DFT results

Calculations on trigonal Y3Ga5SnO14 (P321) with r²SCAN yield a theoretical E_g^dir (with SOC) of 4.04 eV.

Calculations on Ni2InAlO5 (P21) with r²SCAN+U yield a mean atomic volume of 10.6 A^3/atom.

Calculations on rhombohedral Ag3BiS3 (R3c) with r²SCAN+SOC (remark: The undoped crystal's own electrons and holes change the coefficient by 10 μV/K or more up to 10¹⁸ per cm³ at 900 K, and the second set's often at heavier doping and lower temperature too. Those values hang on the gap, and on giving electrons and holes the same relaxation time. r2SCAN usually makes a gap too narrow. HSE06 gives these bands a gap of 1.28 eV) yield a thermopower S (undoped, a direction, 600 K) of 253 uV/K, a thermopower S (undoped, a direction, 900 K) of 250 uV/K, a S_c (undoped, 600 K) of -178 uV/K and a S_c (undoped, 900 K) of -139 uV/K.

With HSE, we obtain for tetragonal ZnSiN2 (I-42d) (-0.5% biaxial strain in the (001) plane) a theoretical bandgap of 4.64 eV.

With r²SCAN with HSE06 band edges, we obtain for a Mg-on-Sc substitution (MgSc) in triclinic Sc2S3 (P-1) (site 2i at 0.33 0.75 0.75, in the growth that favours it most) a formation energy (charge +1, Fermi level at VBM) of 1.81 eV, a formation energy (charge 0, Fermi level at VBM) of 1.37 eV and a formation energy (charge -1, Fermi level at VBM) of 1.39 eV.

Calculations on defect chalcopyrite CdGa2Se4 (I-4) with r²SCAN+rVV10 yield a mean atomic volume of 25.5 A^3/atom. As measured, CdGa2Se4 (I-4) has a volume of 25.28 Å³/atom (diffraction).

With r²SCAN+rVV10, we obtain for a tetragonal ordered CuGa0.5Al0.5Te2(001) slab (I-4) (top layer Ga (out of CuGa), then 2 Te, from the bulk band edges) a conduction band minimum below the vacuum level of 3.82 eV.

With r²SCAN+SOC, we obtain for electrons in Na2TiGeO5 (P4/nmm) a maximum PF/τ at 300 K of 13 ×10¹⁰ W/(m K² s), a maximum PF/τ at 600 K of 15 ×10¹⁰ W/(m K² s) and a maximum PF/τ at 900 K of 13 ×10¹⁰ W/(m K² s).

With r²SCAN+rVV10 shifted to the HSE06 gap, we obtain for Rb4SnGeSe6 (P1) an absorption threshold for vertical transitions at α = 1 μm⁻¹ of 2.89 eV, a theoretical absorption onset relative to the band gap of 0.13 eV, an absorption threshold for vertical transitions at α = 10 μm⁻¹ of 3.29 eV, an α at 589 nm (direct transitions only) of 0.00 per μm and a theoretical maximum power conversion efficiency of a 0.5 μm thick solar cell from direct absorption of 5.8 %.

With r²SCAN, we obtain for monoclinic CaZnUO5 (C2/c) a theoretical bandgap of 1.91 eV.

With HSE, we obtain for TlEuS2 (R-3m) a theoretical bandgap of 0.42 eV.

With RPA@r²SCAN, we obtain for trigonal CaBiAsO6 (P312) an E_form of -1.73 eV/atom.

Calculations on orthorhombic Ba2InGaSe5 (Cmc21) with r²SCAN+rVV10 yield a specific heat at constant volume at 298 K of 0.254 J g⁻¹ K⁻¹.

With r²SCAN, we obtain for tetragonal Ti3Cu (P4/mmm) a density of states N(E) averaged over approximately E_F ± 0.2 eV of 0.853 states/eV per atom and a ⟨v_F⟩ of 2.153 10⁵ m/s.

Calculations on a Sr-on-Hf substitution next to a Ta-on-Hf substitution (SrHf–TaHf) in ordered Hf0.5Zr0.5O2 (Pc) (an ordered alloy) with HSE (remark: the host may rearrange around Sr_Hf–Ta_Hf(+2)) yield a μ_spin(q = +2) of 1 μ_B.

With HSE, we obtain for a Cd-on-Ta substitution (CdTa) in O71.43Ta28.57 glass (remark: this method missed its lab check; a learned potential made the glass; only 2 of 6 sites gave a value) a std. dev. over sites, vertical level vs. VBM, -3 → -2 of 0.17 eV.

Calculations on a cubic Ti2MoIr(111) slab (Fm-3m) with r²SCAN+rVV10 yield an electron work function of 3.74 eV.

Calculations on monoclinic Pb3O2Br2 (C2/m) with HSE yield a theoretical smallest direct gap of 2.262 eV.

With HSE, we obtain for CeHf7O16 (P-1) a theoretical bandgap of 4.00 eV.

With r²SCAN+rVV10, we obtain for rhombohedral LaY2ScSe6 (R3) a magnitude of the Sc quadrupole coupling constant of 1.28 MHz and a highest ν_NQR(Sc) of 0.275 MHz.

With r²SCAN+U, we obtain for monoclinic VO2 (C2/c) an E_form of -2.44 eV/atom. Measurements on V2O4 (α, P21/c) find a formation enthalpy of -341.1 kcal/mol (298 K).

With r²SCAN, we obtain for orthorhombic Ni3AuCu2Sb2 (Amm2) a theoretical bandgap of 0.00 eV.

With r²SCAN, we obtain for monoclinic Lu5SbTe5 (C2/m) an incompressibility of 55 GPa.

With r²SCAN+U, we obtain for monoclinic Ga2TiF8 (C2/m) a frequency of the most intense IR-active phonon of 543 1/cm, an absolute infrared intensity of the most intense band of 1079 km/mol, a total infrared intensity of 5639 km/mol and a highest polar LO phonon frequency of 681 1/cm.

With r²SCAN, we obtain for orthorhombic Sc5Ta2B12 (Immm) an E_hull (compound itself excluded from the hull) of 15 meV per atom and a density of states at the Fermi level of 0.26 per eV per atom.

Calculations on hexagonal Hf2S(10-10) on orthorhombic SrGa2Te4(010) with r²SCAN+rVV10 (remark: this method failed a lab check: work of separation) yield a work of separation of 1.05 J/m^2.

With r²SCAN+U, we obtain for Sr2CoIrO6 (P-1) a stiffness matrix element C44 of 41.0 GPa, a stiffness matrix element C55 of 47.5 GPa, a stiffness matrix element C66 of 59.1 GPa, a stiffness matrix element C14 of 10.3 GPa, a stiffness matrix element C15 of 9.7 GPa and a stiffness matrix element C16 of -18.7 GPa.

Calculations on orthorhombic ordered Ga0.2Al0.8Sb (Imm2) with r²SCAN+SOC (remark: The undoped crystal's own electrons and holes change the coefficient by 10 μV/K or more up to 10¹⁸ per cm³ at 900 K, and the second set's often at heavier doping and lower temperature too. Those values hang on the gap, and on giving electrons and holes the same relaxation time. r2SCAN usually makes a gap too narrow. HSE06 gives these bands a gap of 1.38 eV) yield a Seebeck coefficient α at 600 K without doping of -180 uV/K and a Seebeck coefficient α at 900 K without doping of -121 uV/K.

Calculations on an orthorhombic Ca3MgTe4(201) slab (Cmmm) (top layer Te, then Ca3MgTe2) with r²SCAN+rVV10 yield an E_surf of 0.43 J/m^2.

Calculations on PtTe (R-3m) with r²SCAN+D4 yield an incompressibility of 65 GPa.

Calculations on a cristobalite-like GeSe2(112) slab (I-42d) (top layer 1.5 Se (out of 2 Se), then Ge, from the bulk band edges) with r²SCAN+rVV10 yield a conduction band minimum below the vacuum level of 4.36 eV.

With r²SCAN, we obtain for tetragonal Sc5PtAl4 (P4/mmm) an average QTAIM atomic volume of Sc of 12.0 Å³, an average QTAIM atomic volume of Pt of 27.6 Å³ and an average QTAIM atomic volume of Al of 25.2 Å³.